Crystal, Symmetry, System, Method, Remark, Theoretical smallest direct gap [eV], measured
tetragonal ordered Cd0.5Zn0.5Se, "P-4m2, #115", -, PBE0@PBE, -, 2.374, "Cd0.5Zn0.5Se (alloy, F-43m): band gap 2.1 eV (experimental value quoted from Adachi's 2009 compilation)"
monoclinic Ga2AlP3, "Cc, #9", "+2.25% strain along the [001] axis, no transverse cell relaxation", PBE, -, 2.023, -
antifluorite Mg2Si, -, -2.25% equibiaxial strain in (001), PBEsol+D3(BJ), doubtful: the gap is so narrow that the bands may be crossed or inverted, 2.078, unstrained Mg2Si (Fm-3m): smallest direct gap 2.17 eV
trigonal ZnSiN2, "P3m1, #156", external pressure of 3 GPa, LDA (VWN), -, 0.927, -
r-BN, "R3m, #160", -, rev-vdW-DF2, -, 4.670, "BN (hexagonal (h-BN), P63/mmc): smallest direct gap 6.4 eV (film, 300 K, photocurrent spectroscopy)"
Na4SnO4, P-1, -, PBE0@PBE, -, 4.494, -
monoclinic Ga2O3, -, "(100) facet, 12.1 Å thick", PBEsol, -, 1.936, "bulk Ga2O3 (β, C2/m): smallest direct gap 4.9 eV (ARPES)"
ceria (CeO2), "Fm-3m, #225", "(111) facet, 12.5 Å thick", PW91, -, 2.025, "bulk CeO2 (cubic fluorite, Fm-3m): smallest direct gap 3.27 eV (powder, UV-vis absorption)"